DFT results

M08-SO run on 1T-HfSe2 in P-3m1, -0.75% biaxial strain in the (0001) plane finished: theoretical smallest direct gap = 4.499 eV [observed: unstrained HfSe2 (1T, P-3m1): smallest direct gap 2.02 eV (reflectivity)]
r²SCAN+rVV10 run on WMoTe3Se in P-6m2 finished: vibrational free energy at 50 K = 30 meV atom⁻¹, vibrational free energy at 100 K = 26 meV atom⁻¹, vibrational free energy at 200 K = 6 meV atom⁻¹, vibrational free energy at 298 K = -25 meV atom⁻¹, vibrational free energy at 600 K = -162 meV atom⁻¹, vibrational free energy at 1000 K = -404 meV atom⁻¹
r2SCAN run on Bi2ZnO5 in Pbca finished: elastic shear modulus = 42 GPa, E-modulus = 111 GPa
r²SCAN+rVV10 run on Bi2AlSe2BrCl4 (101) surface in P-1, terminated by a half layer of Br, with Cl beneath finished: E_SS − E_V (filled surface states) = 0.40 eV, unoccupied surface-state position below the conduction band edge = 0.26 eV, mean in-plane tensile surface stress = 0.1 N/m
r²SCAN+rVV10 run on Na2Se (110) [Fm-3m]/SrNiF6 (10-10) [R-3m] finished: work of interfacial separation = 1.07 J/m², minimum interfacial distance = 1.88 Å, interfacial dipole energy = -2.44 eV
r²SCAN+rVV10 run on C11H18O4 in P-1 finished: energy above hull (E_hull) = 125 meV atom⁻¹, E_coh per atom = 4.55 eV/atom, D_calc = 1.35 g cm⁻³
r2SCAN run on Ti2NiIrCu2Ga2 in P-4m2 finished: elastic shear modulus = 45.8 GPa, E-modulus = 127 GPa, ν = 0.38, D_calc = 9.50 g cm⁻³, K = 180 GPa, Ranganathan–Ostoja-Starzewski anisotropy index = 5.3
LC-ωPBE run on BiAs7Se12 in Pm finished: theoretical E_gap = 4.6 eV
HSE06 run on Hf2Ta7C6 in P1 finished: theoretical E_gap = 0.0 eV
r²SCAN+rVV10 run on BeCd2ZnAs8 (100) surface in P-1 finished: surface ionization energy = 4.5 eV
r²SCAN+rVV10 run on AuAlSe2 in C2 finished: E_form = -0.6 eV/atom
r²SCAN with HSE06 band edges run on Ca3WO6 in R-3, substitutional carbon on the oxygen site, Wyckoff position 18f (0.03, 0.19, 0.4), at the chemical potential limit most favorable to the defect (remark: further charges may be stable) finished: defect formation energy with E_F halfway between the VBM and CBM = 3.42 eV
r2SCAN run on A15 Cr3Rh in Pm-3n finished: average volume per atom = 12 Å3/atom
HSE06 run on Ag6MgBr8 in Fm-3m finished: theoretical minimum vertical gap between the valence and conduction bands = 2.19 eV, theoretical electronic band gap E_g with SOC included = 2.14 eV
PBEsol run on CaMnCoGe2 in I-4m2 finished: current-weighted electron mean free path at 300 K = 8.6 nm, net majority-spin polarisation of the electric current = 39 %
r2SCAN run on Ga3Al (021) surface in Cmmm, Ga3Al-terminated, with Ga3Al beneath finished: E_surf = 0.5 J/m²